[MACE-MPA-0 (machine-learned potential)] monoclinic Pd2Cu3In2 intermetallic (C2/m, #12): E_f = -0.21 eV per atom
[r2SCAN+rVV10] orthorhombic Cl5 F1 Pu1 (Imm2, #44): minimum Cl–Cl interatomic distance = 2.29 angstrom, d_NN(Pu–F) = 2.30 angstrom, d_NN(Pu–Cl) = 2.48 angstrom
[r2SCAN+rVV10] amorphous B-P-Al-O (cation ratio B:P:Al = 59:23:18) (remark: a learned potential made the glass): isochoric specific heat capacity from harmonic phonons at 500 K = 1.09 J g⁻¹ K⁻¹, isochoric specific heat capacity from harmonic phonons at 600 K = 1.18 J g⁻¹ K⁻¹
[r2SCAN] tetragonal SrY4Ag5 intermetallic (P4/mmm, #123): average Bader charge of Sr = 1.26 e, average Bader charge of Y = 1.60 e, average Bader charge of Ag = -1.53 e
[HSE06 + SOC] orthorhombic Cu3 Nb1 S2 Se2 (Cmm2, #35), conduction electrons: (S²σ/τ)_max at T = 300 K = 14 ×10¹⁰ W/(m K² s), (S²σ/τ)_max at T = 600 K = 33 ×10¹⁰ W/(m K² s), (S²σ/τ)_max at T = 900 K = 44 ×10¹⁰ W/(m K² s)
[r2SCAN] cubic ordered Mg0.75Hg0.25S (P-43m, #215): averaged LO-phonon energy E_LO = 35 meV
[PBEsol] orthorhombic ordered ZrTa0.5Nb0.5Ge (Immm, #71), (001) biaxial strain, ε = +1.2%: strain energy E_s = 5.303 meV per atom, mean in-plane stress (negative in compression) = 3.849 GPa
[r2SCAN+rVV10] film of perovskite CaSnO3(010) on BiOCl(001): work of separation (WoS) = 0.545 J m⁻², shortest nearest-neighbour distance across the interface = 2.80 angstrom, interfacial dipole = 0.751 eV
[PET-OMat-S (machine-learned potential)] Ag2CuAl9 (C2/m): E_f = 0.02 eV per atom
[r2SCAN+rVV10] triclinic C13H18N4O2 (P-1, #2): V/N = 8.4 Å³/atom
[r2SCAN + SOC] tetragonal potassium thallium gallium oxide K2TlGaO4 (I-4, #82): VB spin splitting = 0.00 meV, spin splitting Δ_CB = 0.00 meV
[rVV10] monoclinic ordered In0.5Ga0.5Se0.625Te0.375 (Pm, #6), neutral Ga antisite on the In site (GaIn) (site 1 of 4), 32-atom simulation cell: calculated energy gap between occupied and unoccupied states = 0.038 eV
[r2SCAN+rVV10] film of PtSn(10-10) on AgAlO2(10-10): shortest nearest-neighbour distance across the interface = 2.12 angstrom, interfacial dipole = 0.336 eV
[r2SCAN with HSE06 band edges] Ga2Si2O7 (P21/c), interstitial O (remark: further charges may be stable): transition level ε(+2/+1) measured from the VBM = 0.63 eV, transition level ε(+2/+1) measured down from the CBM = 5.20 eV, transition level ε(+1/0) measured from the VBM = 1.48 eV, transition level ε(+1/0) measured down from the CBM = 4.35 eV, transition level ε(0/-2) measured from the VBM = 3.09 eV, transition level ε(0/-2) measured down from the CBM = 2.74 eV
[r2SCAN] rhombohedral beryllium magnesium zinc telluride BeMg2Zn2Te5 (R3m, #160), uniaxially strained by -1.2% along [1-100]: total (electronic + ionic) dielectric constant = 8.9
[HSE06] monoclinic Au3 Ba6 Br2 I1 (C2/m, #12): calculated SOC-corrected band gap = 0.27 eV
[HSE06] tetragonal potassium radium fluoride KRa4F10 (I4/m, #87): calculated energy gap for one spin direction = 8.21 eV
[r2SCAN] Ti2C (R-3m): lightness in the CIE L*a*b* color space = 73, colour parameter a* = 1, CIELAB b* = 6, C*_ab = 6
[r2SCAN+rVV10] film of DyH2(111) on Hf(0001): work of separation (WoS) = 2.21 J m⁻², shortest nearest-neighbour distance across the interface = 2.06 angstrom, V_CPD = -1.68 eV
[PBE0] monoclinic indium gallium zinc oxide (InGaZnO4) (P2/m, #10), Li-Sn pair (LiZn–SnIn), ordered alloy: transition level ε(+2/+1) measured from the VBM = 0.48 eV, transition level ε(+1/0) measured from the VBM = 0.58 eV
[r2SCAN] monoclinic indium neptunium chloride In5Np2Cl12 (C2/m, #12), 237Np Mössbauer spectrum: isomer shift (IS) at the Np site relative to NpAl2 = 32 mm/s
[PET-OMAD-S (machine-learned potential)] rhombohedral Nb3Ta2Mo2 intermetallic (R-3m, #166): lowest zone-center optical phonon frequency (negative if imaginary) = 102.7 cm^-1
[r2SCAN+rVV10] triclinic C30H22Co2N4O10 (P-1, #2): electric field gradient (EFG) V_zz at cobalt nuclei = -8.94 ×10²¹ V/m², cobalt electric field gradient (EFG) asymmetry parameter = 0.79, magnitude of C_Q(Co) = 90.8 MHz, highest NQR transition frequency for Co = 18.1 MHz
[vdW-DF-cx] HgZnSe2 (Pm) (remark: doubtful: it includes the strain energy of another functional's geometry): relative energy vs. the Cm ordering with 58% heteroatomic pairs = 4.731 meV per atom
[r2SCAN] Mg2Pt3Si2 (R3m): average QTAIM atomic volume of Mg = 5.1 Å³, average QTAIM atomic volume of Pt = 23.2 Å³, average QTAIM atomic volume of Si = 14.9 Å³
[r2SCAN] ε-Ti2N (P42/mnm), at 600 K: percentage ratio of third-order to harmonic forces under classical thermal sampling = 18, percentage contribution of four-phonon processes to the scattering of heat-carrying phonons = 7, percentage contribution of tunneling to thermal conductivity = 0.00
[r2SCAN] Ti2Co3Si (P63/mmc), (21-30) surface: vacuum work function = 4.14 eV
[r2SCAN with HSE06 band edges] monoclinic Cu2 S1 Si1 Te3 Zn1 (Cm, #8), Zn-site vacancy (VZn) (remark: further charges may be stable): transition level ε(-1/-2) measured from the VBM = 0.15 eV, transition level ε(-1/-2) measured down from the CBM = 0.95 eV
[r2SCAN+rVV10] Tl2LaPuS4 (P2/m): Tl 6s orbital occupancy per atom = 1.9, occupied Tl 6s band center relative to the valence band maximum = -4.69 eV, Tl 6p orbital occupancy per atom = 0.9, La 5d orbital occupancy per atom = 1.7, La 4f orbital occupancy per atom = 0.2, occupied La 4f band center relative to the valence band maximum = -2.03 eV
[SevenNet-l3i5 (machine-learned potential)] rhombohedral cadmium metastannate (CdSnO3) (R-3, #148), R-3 atomic arrangement with 62% mixed pairs: relative energy vs. the R-3 ordering with 25% heteroatomic pairs = 127.8 meV per atom
[evGW0@r2SCAN] monoclinic strontium pyrotantalate (Sr2Ta2O7) (C2/m, #12), in the Sr2Bi2O7 lattice: calculated direct band gap = 6.218 eV; vs expt.: unstrained Sr2Ta2O7 (Cmcm): band gap 4.6 eV
[r2SCAN] B-type lutetium(III) oxide: second-order elastic constant C44 = 44.7 GPa, second-order elastic constant C55 = 86.9 GPa, second-order elastic constant C66 = 108 GPa, second-order elastic constant C15 = 13.7 GPa, second-order elastic constant C25 = 18.3 GPa, second-order elastic constant C35 = -7.9 GPa